Calculations on TlRuCl6 [C2/c] with r²SCAN+rVV10 yield an electron effective mass for density of states calculations of 8.9 mₑ, a N_c at room temperature of 6.6e+20 per cm³, a CB1–CB2 separation within the CBM spin channel of 0.00 eV, a hole eff. mass of 0.76 mₑ, a DOS effective mass m*_DOS (holes) of 0.69 mₑ and a valence band effective density of states N_v at room temperature of 1.4e+19 per cm³.
With r2SCAN, we obtain for Na4Cr2O8·3H2O [Fdd2] an electron effective mass for density of states calculations of 19 mₑ, a N_c at room temperature of 2.1e+21 per cm³, an energy separation to the next conduction band of 0.00 eV, a hole eff. mass of 18 mₑ, a DOS effective mass m*_DOS (holes) of 18 mₑ and a valence band effective density of states N_v at room temperature of 2e+21 per cm³.
Calculations on CuRaO2 [Cmcm] with r2SCAN yield an electron effective mass for density of states calculations of 9.3 mₑ, a N_c at room temperature of 7.2e+20 per cm³, a CB1–CB2 separation within the CBM spin channel of 0.12 eV, a hole eff. mass of 1.1 mₑ, a DOS effective mass m*_DOS (holes) of 4.6 mₑ and a valence band effective density of states N_v at room temperature of 2.5e+20 per cm³.
With r²SCAN+rVV10, we obtain for Cd2MnSe3 [Cc] an electron effective mass for density of states calculations of 0.18 mₑ, a N_c at room temperature of 1.9e+18 per cm³, a CB1–CB2 separation within the CBM spin channel of 1.24 eV, a hole eff. mass of 1.5 mₑ, a DOS effective mass m*_DOS (holes) of 2.9 mₑ and a valence band effective density of states N_v at room temperature of 1.3e+20 per cm³.
Calculations on Nb2Mg3O8 [Cmce] with r2SCAN yield an electron effective mass for density of states calculations of 4.9 mₑ, a N_c at room temperature of 2.7e+20 per cm³, an energy separation to the next conduction band of 0.03 eV, a hole eff. mass of 5.2 mₑ, a DOS effective mass m*_DOS (holes) of 7.7 mₑ and a valence band effective density of states N_v at room temperature of 5.4e+20 per cm³.
With r2SCAN, we obtain for ZnAg2SiO4 [I-4] an electron effective mass for density of states calculations of 0.33 mₑ, a N_c at room temperature of 4.8e+18 per cm³, an energy separation to the next conduction band of 4.99 eV, a hole eff. mass of 3.2 mₑ, a DOS effective mass m*_DOS (holes) of 9.3 mₑ and a valence band effective density of states N_v at room temperature of 7.1e+20 per cm³.
With r2SCAN, we obtain for K5CsF6 [C2/m] an electron effective mass for density of states calculations of 0.52 mₑ, a N_c at room temperature of 9.4e+18 per cm³, an energy separation to the next conduction band of 1.73 eV, a hole eff. mass of 20 mₑ, a DOS effective mass m*_DOS (holes) of 36 mₑ and a valence band effective density of states N_v at room temperature of 5.4e+21 per cm³.
With r²SCAN+rVV10, we obtain for Sn2CaI6 [R-3m] an electron effective mass for density of states calculations of 0.54 mₑ, a N_c at room temperature of 9.8e+18 per cm³, an energy separation to the next conduction band of 0.10 eV, a hole eff. mass of 3.5 mₑ, a DOS effective mass m*_DOS (holes) of 4.6 mₑ and a valence band effective density of states N_v at room temperature of 2.4e+20 per cm³.
Calculations on Cs2TeI2Cl4 [I4/mmm] with r²SCAN+rVV10 yield an electron effective mass for density of states calculations of 1.2 mₑ, a N_c at room temperature of 3.4e+19 per cm³, an energy separation to the next conduction band of 1.10 eV, a hole eff. mass of 1.9 mₑ, a DOS effective mass m*_DOS (holes) of 2.5 mₑ and a valence band effective density of states N_v at room temperature of 9.8e+19 per cm³.
With r²SCAN+U, we obtain for Ba2CuMgFe2F14 [C2/c] an electron effective mass for density of states calculations of 18 mₑ, a N_c at room temperature of 1.9e+21 per cm³, a CB1–CB2 separation within the CBM spin channel of 0.00 eV, an energy offset to the CBM of the other spin channel of 0.56 eV, a DOS effective mass m*_DOS (holes) of 14 mₑ and a valence band effective density of states N_v at room temperature of 1.3e+21 per cm³.
With r2SCAN, we obtain for Ti12Bi15YO48 [P1] an electron effective mass for density of states calculations of 1.7 mₑ, a N_c at room temperature of 5.7e+19 per cm³, an energy separation to the next conduction band of 0.16 eV, a hole eff. mass of 4.1 mₑ, a DOS effective mass m*_DOS (holes) of 3.7 mₑ and a valence band effective density of states N_v at room temperature of 1.8e+20 per cm³.
Calculations on Gd2ReO5 [I4/m] with r2SCAN yield an electron effective mass for density of states calculations of 3.5 mₑ, a N_c at room temperature of 1.6e+20 per cm³, a CB1–CB2 separation within the CBM spin channel of 0.04 eV, a hole eff. mass of 3.5 mₑ, a DOS effective mass m*_DOS (holes) of 14 mₑ and a valence band effective density of states N_v at room temperature of 1.3e+21 per cm³.
As measured, Hg2GeTe4 (I-4) has a hole mass of 0.21 m_e (polycrystal, 323 K, density-of-states mass from Seebeck and Hall data). Calculations on Hg2GeTe4 [I-4] with r²SCAN+rVV10 yield an electron effective mass for density of states calculations of 0.071 mₑ, a N_c at room temperature of 4.7e+17 per cm³, an energy separation to the next conduction band of 1.00 eV, a hole eff. mass of 0.40 mₑ, a DOS effective mass m*_DOS (holes) of 0.95 mₑ and a valence band effective density of states N_v at room temperature of 2.3e+19 per cm³.
With r2SCAN, we obtain for AgNO3 phase II an electron effective mass for density of states calculations of 1.5 mₑ, a N_c at room temperature of 4.7e+19 per cm³, an energy separation to the next conduction band of 0.10 eV, a hole eff. mass of 2.8 mₑ, a DOS effective mass m*_DOS (holes) of 2.6 mₑ and a valence band effective density of states N_v at room temperature of 1.1e+20 per cm³.
Calculations on BaWF7 [P21/m] with r²SCAN+U yield an electron effective mass for density of states calculations of 4.0 mₑ, a N_c at room temperature of 2e+20 per cm³, a CB1–CB2 separation within the CBM spin channel of 0.00 eV, an energy offset to the CBM of the other spin channel of 0.63 eV, a DOS effective mass m*_DOS (holes) of 18 mₑ and a valence band effective density of states N_v at room temperature of 1.9e+21 per cm³.
With r2SCAN, we obtain for CmSeCl [Pnma] an electron effective mass for density of states calculations of 0.77 mₑ, a N_c at room temperature of 1.7e+19 per cm³, a CB1–CB2 separation within the CBM spin channel of 0.31 eV, a hole eff. mass of 1.0 mₑ, a DOS effective mass m*_DOS (holes) of 1.4 mₑ and a valence band effective density of states N_v at room temperature of 4.1e+19 per cm³.
With r²SCAN+rVV10, we obtain for BaNaAsS3 [P21/c] an electron effective mass for density of states calculations of 1.0 mₑ, a N_c at room temperature of 2.6e+19 per cm³, an energy separation to the next conduction band of 0.11 eV, a hole eff. mass of 3.1 mₑ, a DOS effective mass m*_DOS (holes) of 2.8 mₑ and a valence band effective density of states N_v at room temperature of 1.2e+20 per cm³.
Calculations on C4H4Br2O4 [P21/c] with r²SCAN+rVV10 yield an electron effective mass for density of states calculations of 5.2 mₑ, a N_c at room temperature of 3e+20 per cm³, an energy separation to the next conduction band of 0.00 eV, a hole eff. mass of 4.8 mₑ, a DOS effective mass m*_DOS (holes) of 4.3 mₑ and a valence band effective density of states N_v at room temperature of 2.2e+20 per cm³.
With r2SCAN, we obtain for PrKP4O12 [P21] an electron effective mass for density of states calculations of 0.59 mₑ, a N_c at room temperature of 1.1e+19 per cm³, an energy separation to the next conduction band of 0.33 eV, a hole eff. mass of 6.2 mₑ, a DOS effective mass m*_DOS (holes) of 9.1 mₑ and a valence band effective density of states N_v at room temperature of 6.9e+20 per cm³.
With r²SCAN+rVV10, we obtain for BaSrOSe [Pca21] an electron effective mass for density of states calculations of 0.39 mₑ, a N_c at room temperature of 6.1e+18 per cm³, an energy separation to the next conduction band of 0.12 eV, a hole eff. mass of 0.83 mₑ, a DOS effective mass m*_DOS (holes) of 2.1 mₑ and a valence band effective density of states N_v at room temperature of 7.9e+19 per cm³.
With r²SCAN+U, we obtain for Na3LiZnFeO6 [C2] an electron effective mass for density of states calculations of 21 mₑ, a N_c at room temperature of 2.3e+21 per cm³, a CB1–CB2 separation within the CBM spin channel of 0.93 eV, a hole eff. mass of 17 mₑ, a DOS effective mass m*_DOS (holes) of 18 mₑ and a valence band effective density of states N_v at room temperature of 1.9e+21 per cm³.
Calculations on PtH14C10O4 [P-1] with r²SCAN+rVV10 yield an electron effective mass for density of states calculations of 5.4 mₑ, a N_c at room temperature of 3.2e+20 per cm³, an energy separation to the next conduction band of 0.26 eV, a hole eff. mass of 2.6 mₑ, a DOS effective mass m*_DOS (holes) of 5.9 mₑ and a valence band effective density of states N_v at room temperature of 3.6e+20 per cm³.
With r²SCAN+U+rVV10, we obtain for CsMnCl3 [Pm-3m] an electron effective mass for density of states calculations of 0.68 mₑ, a N_c at room temperature of 1.4e+19 per cm³, a CB1–CB2 separation within the CBM spin channel of 0.24 eV, a hole eff. mass of 2.3 mₑ, a DOS effective mass m*_DOS (holes) of 13 mₑ and a valence band effective density of states N_v at room temperature of 1.1e+21 per cm³.
Calculations on W3CsBr3Cl4 [P-31c] with r²SCAN+U+rVV10 yield an electron effective mass for density of states calculations of 4.9 mₑ, a N_c at room temperature of 2.7e+20 per cm³, an energy separation to the next conduction band of 0.00 eV, a hole eff. mass of 9.5 mₑ, a DOS effective mass m*_DOS (holes) of 8.6 mₑ and a valence band effective density of states N_v at room temperature of 6.3e+20 per cm³.
Calculations on Rb3AgS2 [R-3c] with r²SCAN+rVV10 yield an electron effective mass for density of states calculations of 0.46 mₑ, a N_c at room temperature of 7.7e+18 per cm³, an energy separation to the next conduction band of 1.12 eV, a hole eff. mass of 11 mₑ, a DOS effective mass m*_DOS (holes) of 13 mₑ and a valence band effective density of states N_v at room temperature of 1.1e+21 per cm³.
Calculations on GdTlNa2O4 [Fmmm] with r2SCAN yield an electron effective mass for density of states calculations of 0.37 mₑ, a N_c at room temperature of 5.6e+18 per cm³, a CB1–CB2 separation within the CBM spin channel of 3.04 eV, a hole eff. mass of 3.5 mₑ, a DOS effective mass m*_DOS (holes) of 5.6 mₑ and a valence band effective density of states N_v at room temperature of 3.3e+20 per cm³.
With r²SCAN+rVV10, we obtain for HfP2Se6 [R3] an electron effective mass for density of states calculations of 4.9 mₑ, a N_c at room temperature of 2.7e+20 per cm³, an energy separation to the next conduction band of 0.40 eV, a hole eff. mass of 1.7 mₑ, a DOS effective mass m*_DOS (holes) of 5.3 mₑ and a valence band effective density of states N_v at room temperature of 3e+20 per cm³.
With r2SCAN, we obtain for ThRb2Si3O9 [P63/m] an electron effective mass for density of states calculations of 0.47 mₑ, a N_c at room temperature of 8.2e+18 per cm³, an energy separation to the next conduction band of 0.92 eV, a hole eff. mass of 3.9 mₑ, a DOS effective mass m*_DOS (holes) of 8.1 mₑ and a valence band effective density of states N_v at room temperature of 5.8e+20 per cm³.
Calculations on PaSmGe2O8 [I-4m2] with r2SCAN yield an electron effective mass for density of states calculations of 29 mₑ, a N_c at room temperature of 4e+21 per cm³, an energy separation to the next conduction band of 0.01 eV, a hole eff. mass of 1.5 mₑ, a DOS effective mass m*_DOS (holes) of 7.5 mₑ and a valence band effective density of states N_v at room temperature of 5.1e+20 per cm³.
Calculations on RbCsGeSeS2 [C2/m] with r²SCAN+rVV10 yield an electron effective mass for density of states calculations of 1.6 mₑ, a N_c at room temperature of 5e+19 per cm³, an energy separation to the next conduction band of 0.58 eV, a hole eff. mass of 1.7 mₑ, a DOS effective mass m*_DOS (holes) of 2.0 mₑ and a valence band effective density of states N_v at room temperature of 7.2e+19 per cm³.